Simulation summary

- ZrNI [P42/nmc]: r²SCAN+rVV10 calculated density 5.31 g/cm^3, E_hull (compound itself excluded from the hull) 31 meV/atom, cohesive energy (E_coh) 5.71 eV per atom [expt.: ZrNI (FeOCl type, Pmmn): density 5.31 g/cm³ (X-ray density, X-ray powder diffraction)]
- ZnIr2Se4 [Fd-3m]: r²SCAN+rVV10 (remark: without LO-TO splitting) highest Γ-point phonon frequency 254 cm-1
- Mn2Zr6N7 [P4/mmm]: r2SCAN calculated density 6.76 g/cm^3, cohesive energy (E_coh) 6.50 eV per atom, density of states at the Fermi level 0.31 per eV per atom
- WSi2 [Cmcm]: PBE calculated density 8.82 g/cm^3, E_hull (compound itself excluded from the hull) 410 meV/atom, cohesive energy (E_coh) 5.77 eV per atom, density of states at the Fermi level 0.36 per eV per atom [expt.: WSi2 (C11b, I4/mmm): density 9.9 g/cm³]
- BeCdZn6S8 [P-42m]: PBE static relative permittivity 9.4
- AcSiH [Cmcm]: PBEsol with the coupling to phonons Sommerfeld constant γ 1.61 mJ/(mol K²)
- cubic ReO3, external pressure of 10 GPa: PBE softest optical mode frequency at q = 0 (negative if unstable) 378.4 cm-1
- B2O3 [Cm]: HSE06 mean atomic volume 12.3 Å3/atom [expt.: B2O3 (P3121): volume 9.05 Å³/atom (diffraction)]